Computed values

LiBaMgAlGeN₄ (I4̄)
functional: PBEsol ΔSCF, scaled to measurement
estimated E_abs (Ce³⁺, lowest 4f→5d): 2.23 eV

KNa2GdI6 (C2)
functional: r2SCAN+U ΔSCF, scaled to measurement
estimated E_abs (Ce³⁺, lowest 4f→5d): 3.18 eV

Sr3(BO3)2 (R-3c)
functional: PBEsol ΔSCF, scaled to measurement
estimated E_abs (Ce³⁺, lowest 4f→5d): 3.43 eV

YAl₂BO₆ (P2₁/c)
functional: PBEsol ΔSCF, scaled to measurement
estimated E_abs (Ce³⁺, lowest 4f→5d): 3.82 eV